Compound & Space group & Case & Theory & Remark & Result & experiment \\
\hline
(NH4)3Si4H8Cl3 & P2 & - & r2SCAN+rVV10 & - & formation energy -0.4 eV per atom & - \\
CdTe & - & 2 GPa & PBE+D3 & - & mean electron effective mass 0.07 electron masses & CdTe (F-43m) at ambient pressure: electron mass = 0.096 m_e \\
HfSeS & R-3m & - & r2SCAN+rVV10 & - & density 6.59 g/cm³; energy above competing phases 10 meV/atom & - \\
Cs2RbOsO6 & Fmm2 & - & r2SCAN & - & net magnetic moment 0.1 μB per atom & - \\
rock-salt TiC & Fm$\bar{3}$m & +0.8% biaxial strain parallel to (110) & MEAM (force field) & - & energy relative to the unstrained cell 2.094 meV/atom; mean in-plane stress, positive in tension 3.847 GPa & - \\
NaS$_{4}$I & I4$_{1}$/amd & - & PBEsol & - & lowest optical phonon at the zone centre (negative if imaginary) -126.2 cm⁻¹ & - \\
rutile GeO$_{2}$ & P4$_{2}$/mnm & -2.4% biaxial strain parallel to (001) & CHGNet 0.3.0 (machine-learned potential) & without LO-TO splitting & highest zone-center phonon frequency 810 cm⁻¹ & unstrained GeO2 (rutile, P42/mnm): highest zone-centre phonon = 870 cm⁻¹ (B2g Raman) \\
Ti & P6/mmm & at 6 GPa & MEAM (force field) & - & lowest optical phonon at the zone centre (negative if imaginary) 65.38 cm⁻¹ & - \\
WSTe & - & freestanding sheet, double layer, interlayer rotation 180°, S at the W top site & PBE+D3(BJ) & - & binding energy of the two layers 0.596 J/m² & - \\
VAsO$_{5}$ & Pmn2$_{1}$ & - & MACE-MPA-0+D3(BJ) (machine-learned potential) & - & bulk modulus 54 GPa & - \\
TaNb & Pm$\bar{3}$m & - & PW91 & - & formation energy 0.0 eV per atom & - \\
CuGa$_{5}$Se$_{8}$ & P$\bar{4}$2m & - & r2SCAN & - & hole mass in the heaviest direction 15.63 mₑ; holes' distance to the next band at their edge 0.00 eV; electrons' least distance to the next band, among the states near their edge 0.60 eV; holes' least distance to the next band, among the states near their edge 0.00 eV; distance from the electrons' edge to the other spin's 0.00 eV; distance from the holes' edge to the other spin's 0.00 eV & - \\
MgCdSn$_{2}$P$_{4}$ & Pc & - & r2SCAN with independent particles and r2SCAN's gap, at long wavelengths & - & long-wave birefringence by independent particles 0.041; long-wave refractive index by independent particles 3.06 & - \\
Bi$_{2}$GeTe$_{4}$ & R$\bar{3}$m & temperature: 600, bands: hse06, carriers: holes, doping: 19 & AMSET without the carriers' screening of phonons (r2SCAN's bands fitted to HSE06's, with spin-orbit coupling) & - & share of polar phonons in the pure crystal's scattering of holes at 600 K 85 %; rate at which polar phonons scatter holes in the pure crystal at 600 K 105.8 per ps; conductivity with 10¹⁹ holes per cm³ at 600 K by AMSET 115 S/cm; Seebeck coefficient with 10¹⁹ holes per cm³ at 600 K by AMSET 217 μV/K & - \\
CsCr$_{3}$S$_{3}$ & P6$_{3}$/m & transition: Néel & PBE force theorem, mean field & - & mean-field Néel temperature by the force theorem 868 K & - \\
Sr$_{2}$Pd$_{3}$P$_{3}$ & Immm & - & r2SCAN & - & formation energy -1.0 eV per atom & - \\
CuMnOF$_{2}$ & P$\bar{1}$ & - & r2SCAN+rVV10 & - & density 4.90 g/cm³; energy above competing phases 91 meV/atom; cohesive energy 4.42 eV/atom & - \\
zinc-blende InP & F-43m & -0.75% uniaxial strain along [001] & GLLB-SC & - & hole mass (harmonic mean over directions) 0.181 m_e & unstrained InP (F-43m): hole mass = 0.64 m_e (density-of-states) \\
MgAg$_{3}$Al$_{2}$ & P$\bar{3}$m1 & treated as non-magnetic & r2SCAN & - & density 6.71 g/cm³; cohesive energy 3.00 eV/atom; states at Fermi level 0.19 per eV per atom & - \\
InGaN$_{2}$ & P$\bar{4}$m2 & - & MACE-MPA-0 (machine-learned potential) & - & shear modulus (Hill average) 58.36 GPa; Young's modulus (Hill average) 150.8 GPa; elastic constant C11 219.1 GPa; elastic constant C12 39.69 GPa; elastic constant C13 98.79 GPa; elastic constant C33 178.5 GPa & - \\
ScMo$_{2}$GaB$_{4}$ & P$\bar{6}$m2 & - & r2SCAN & - & calculated band gap 0.0 eV & - \\
WO$_{3}$N & I4mm & - & r2SCAN+D4 & - & net magnetic moment 0.0 μB per atom & - \\
hexagonal Y$_{2}$O$_{3}$ & P$\bar{3}$m1 & - & r2SCAN & - & density 5.54 g/cm³; energy above competing phases 55 meV/atom; cohesive energy 7.17 eV/atom & Y2O3 (Ia-3): cohesive energy = 7.257 eV per atom (heats of formation); Y2O3 (cubic, Mn2O3 type, Ia-3): density = 5.01 g/cm³ (X-ray cell dimensions) \\
Li$_{4}$Ta$_{4}$S$_{11}$ & C2/m & - & r2SCAN & - & net magnetic moment 0.0 μB per atom & - \\